DFT results

Task: estimate the DFT-LDA result for ordered In0.5Al0.5BN2 (I-42m).
Answer: E_form -0.74 eV/atom

Q: What does r2SCAN meta-GGA give for Au1 Mn2 Pd1 (Pmmm)?
A: The size of the spin moment per manganese atom with spin-orbit interaction included is 4.14 μB.

Task: estimate the r2SCAN meta-GGA result for Co15 S32 Y1 Zn8 (R-3m).
Answer: density 4.64 g cm⁻³, energy relative to the most stable decomposition products 37 meV atom⁻¹ and crystal binding energy relative to isolated atoms 3.94 eV/atom

Task: estimate the r2SCAN+SOC result for CB electrons in Bi2 Li3 Y1 (P-3m1) (remark: The undoped crystal's own electrons and holes change the coefficient by 10 μV/K or more up to 10²¹ per cm³ at 300 K, up to 10²¹ at 600 K and up to 10²¹ at 900 K, and the second set's often at heavier doping and lower temperature too. Those values hang on the overlap, and on giving electrons and holes the same relaxation time. r2SCAN can close a real gap. HSE06 gives these bands no gap).
Answer: thermopower at 300 K for a doping level of 1e+18 cm⁻³ -18 μV K⁻¹, thermopower at 300 K for a doping level of 1e+19 cm⁻³ -19 μV K⁻¹, thermopower at 300 K for a doping level of 1e+20 cm⁻³ -25 μV K⁻¹ and thermopower at 300 K for a doping level of 1e+21 cm⁻³ -41 μV K⁻¹

Task: estimate the r2SCAN+D4 result for MoO3-II (P21/m).
Answer: V/N 12.6 Å³ per atom
Measurements on MoO3 (Pnma) find a volume of 12.69 Å³/atom (diffraction).

Q: What does r2SCAN+rVV10 give for P1 S10 Ti2 (P21212)?
A: The calculated bandgap energy is 0.93 eV.

Q: What does r2SCAN+U give for Sr2PbO4-type Mn2GeO4 (remark: without scattering by spins)?
A: The BTE-calculated LTC along the a axis at 300 K using r2SCAN+U is 7.29 W/(m·K), the b-axis κL at 300 K from the phonon BTE with r2SCAN+U is 6.49 W/(m·K), the phonon thermal conductivity in the c direction at 300 K from the BTE with r2SCAN+U force constants is 12.26 W/(m·K), the phonon thermal conductivity κph in the direction where it is highest, from the Boltzmann equation with r2SCAN+U at 300 K is 12.26 W/(m·K) and the κl,avg (300 K, isotopically pure, BTE, r²SCAN+U) is 8.73 W/(m·K).

Task: estimate the r2SCAN meta-GGA result for amorphous HfO2 covered by AlSn (remark: a learned potential made the glass; this method failed a lab check: effective work function on HfO₂).
Answer: gate electrode EWF 3.583 eV

Task: estimate the DFT (PBEsol) result for Zr5GaSn3 (P63/mcm).
Answer: K0 119 GPa

Task: estimate the r2SCAN+rVV10 result for K1 P2 Sn2 (R-3m).
Answer: unscreened plasma frequency 2.23 eV, RMS Fermi velocity 4.11 ×10⁵ m/s, electrical resistivity times electron MFP 44.2 ×10⁻¹⁶ Ω m², ħω_p,min 1.15 eV, maximum plasma frequency 2.60 eV and resistivity scaling figure of merit ρλ for the best axis 33.6 ×10⁻¹⁶ Ω m²

Q: What does r2SCAN+U give for NiCoF4 (Cmmm)?
A: The 11 component of the elastic stiffness tensor in Voigt notation is 228 GPa, the 12 component of the elastic stiffness tensor in Voigt notation is 28.8 GPa, the 13 component of the elastic stiffness tensor in Voigt notation is 102 GPa, the 22 component of the elastic stiffness tensor in Voigt notation is 217 GPa, the 23 component of the elastic stiffness tensor in Voigt notation is 88.5 GPa and the 33 component of the elastic stiffness tensor in Voigt notation is 212 GPa.

Q: What does r2SCAN meta-GGA give for In1 Nb5 Ta4 (P4/mmm)?
A: The V/N is 18.4 Å³ per atom.

Task: estimate the r2SCAN meta-GGA result for Ni5Pt (P4/mmm).
Answer: size of the spin moment per nickel atom with spin-orbit interaction included 0.84 μB, size of the spin moment per platinum atom with spin-orbit interaction included 0.28 μB and total spin magnetic moment with spin-orbit coupling 4.12 μB per formula unit

Q: What does DFT (PBEsol) give for Co2 Pd1 Pt1 (P4mm)?
A: The lowest zone-center optical phonon frequency (negative if imaginary) is 103.9 1/cm.

Task: estimate the r2SCAN meta-GGA result for La3MgO (Pm-3m).
Answer: width of the energy window where the principal components of Re ε differ in sign 0.00 eV, C* (CIE L*C*h) 7, L* colour parameter 85.4, red–green coordinate a* -2, b* component in CIE L*a*b* color space 6 and plasma energy (minimum over polarisation directions) 4.38 eV

Task: estimate the r2SCAN with HSE06 band edges result for a native oxygen interstitial in Ba2 O6 Pt1 Zr1 (Fm-3m) (in the growth regime where the defect forms most readily) (remark: further charges may be stable).
Answer: energy of defect formation with the Fermi level at the gap centre 3.03 eV

Task: estimate the r2SCAN+rVV10 result for non-crystalline aluminum silicon hafnium oxynitride (Si/(Al+Si+Hf) = 0.32, Hf/(Al+Si+Hf) = 0.19, N/(N+O) = 0.2) (remark: a learned potential made the glass).
Answer: density 4.48 g cm⁻³

Task: estimate the r2SCAN+rVV10 result for Ca2 Ga2 S3 Se2 (P-3m1) (temp. 300 K).
Answer: size of cubic forces relative to harmonic forces in per cent for classical thermal motion 19, 4ph percentage of the scattering rate of heat-carrying modes 7 and wave-like tunneling share of κL in percent 2

Task: estimate the r2SCAN meta-GGA result for C24H20BCs (I-42m).
Answer: Kurtz–Perry effective second-harmonic generation coefficient dKP 0.53 pm/V, largest nonlinear optical coefficient d with fundamental and second harmonic polarised in the same direction 0.73 pm/V and nonlinear optical Miller delta δM 0.111 pm/V

Q: What does mBEEF give for Cu2 Pt3 (R-3m)?
A: The V/N is 13.5 Å³ per atom.

Task: estimate the HSE06+SOC result for CB electrons in Bi1 F5 N2 (Immm).
Answer: thermopower at 900 K for a doping level of 1e+18 cm⁻³ -706 μV K⁻¹, thermopower at 900 K for a doping level of 1e+19 cm⁻³ -508 μV K⁻¹, thermopower at 900 K for a doping level of 1e+20 cm⁻³ -312 μV K⁻¹ and thermopower at 900 K for a doping level of 1e+21 cm⁻³ -137 μV K⁻¹

Q: What does r2SCAN+SOC give for CB electrons in Ba2 Ga1 Te5 Y1 (Cmc21) (remark: The undoped crystal's own electrons and holes change the coefficient by 10 μV/K or more up to 10¹⁸ per cm³ at 600 K and up to 10¹⁹ at 900 K, and the second set's often at heavier doping and lower temperature too. Those values hang on the gap, and on giving electrons and holes the same relaxation time. r2SCAN usually makes a gap too narrow. HSE06 gives these bands a gap of 0.82 eV)?
A: The thermopower at 600 K for a doping level of 1e+18 cm⁻³ is -442 μV K⁻¹, the thermopower at 600 K for a doping level of 1e+19 cm⁻³ is -276 μV K⁻¹ and the thermopower at 600 K for a doping level of 1e+20 cm⁻³ is -117 μV K⁻¹.

Q: What does r2SCAN+rVV10 give for bcc Na(100) deposited on cubic PbSe(100)?
A: The shortest nearest-neighbor distance across the interface is 2.79 angstrom.

Q: What does r2SCAN+SOC give for holes in ScGa(BO3)2 (R-3)?
A: The maximum S²σ/τ at 300 K is 29 ×10¹⁰ W/(m K² s), the maximum S²σ/τ at 600 K is 53 ×10¹⁰ W/(m K² s) and the maximum S²σ/τ at 900 K is 60 ×10¹⁰ W/(m K² s).

Task: estimate the HSE06 hybrid DFT result for ZrTiIr6 (Fm-3m).
Answer: calculated bandgap energy 0.00 eV

Q: What does DFT (PBEsol) give for Ru7Ir (P4/mmm)?
A: The V/N is 13.9 Å³ per atom.

Q: What does DFT (PBEsol) give for SrCu3O4 (Cmmm) (-1.5% uniaxial strain along [010]) (remark: doubtful)?
A: The lowest zone-center optical phonon frequency (negative if imaginary) is 123.0 1/cm.

Task: estimate the r2SCAN+SOC result for CB electrons in Ba3 Cu2 Mg2 P4 (P-3m1) (remark: The undoped crystal's own electrons and holes change the coefficient by 10 μV/K or more up to 10¹⁸ per cm³ at 300 K, up to 10¹⁹ at 600 K and up to 10²⁰ at 900 K, and the second set's often at heavier doping and lower temperature too. Those values, of which some even have their sign reversed, hang on the gap, and on giving electrons and holes the same relaxation time. r2SCAN usually makes a gap too narrow. HSE06 gives these bands a gap of 0.72 eV).
Answer: thermopower at 900 K for a doping level of 1e+18 cm⁻³ 46 μV K⁻¹, thermopower at 900 K for a doping level of 1e+20 cm⁻³ -208 μV K⁻¹ and thermopower at 900 K for a doping level of 1e+21 cm⁻³ -130 μV K⁻¹

Task: estimate the r2SCAN meta-GGA result for CaB2C2 (P4/mbm).
Answer: electric field gradient Vzz at Ca -0.64 ×10²¹ V/m², Ca quadrupolar asymmetry parameter ηQ 0.00, modulus of the calcium nuclear quadrupole coupling e²Qq/h 0.634 MHz, highest Ca NQR frequency 0.136 MHz, electric field gradient Vzz at B 2.54 ×10²¹ V/m² and B quadrupolar asymmetry parameter ηQ 0.16

Task: estimate the r2SCAN meta-GGA result for Er1 Li1 O12 P4 (C2/c) (temp. 300 K).
Answer: phonon thermal conductivity 2.7 W/(m·K), lattice thermal conductivity κl in the absence of isotopic disorder 2.7 W/(m·K), lattice thermal conductivity at a grain size of 100 nm 2.0 W/(m·K), lattice thermal diffusivity 1.2 mm²/s, CV per unit volume 2.14 MJ/(m³ K) and anharmonic linewidth/frequency (heat-capacity-weighted, %) 1.8

Q: What does r2SCAN meta-GGA give for CsGdW2O8 (P-3m1)?
A: The number of electrons in occupied 5p states per Cs atom is 6.0, the cesium 5p band centre (filled states only, valence band top at zero) is -5.40 eV, the number of electrons in occupied 5d states per Gd atom is 1.1, the gadolinium 5d band centre (filled states only, valence band top at zero) is -2.51 eV, the number of electrons in occupied 4f states per Gd atom is 7.1 and the gadolinium 4f band centre (filled states only, valence band top at zero) is -1.60 eV.

Q: What does r2SCAN+U give for Co1 O12 Ra4 Re2 (R-3m)?
A: The distance to the convex hull is 0.0 meV atom⁻¹, the density is 9.14 g cm⁻³ and the DFT+SOC formation energy is -2.480 eV/atom.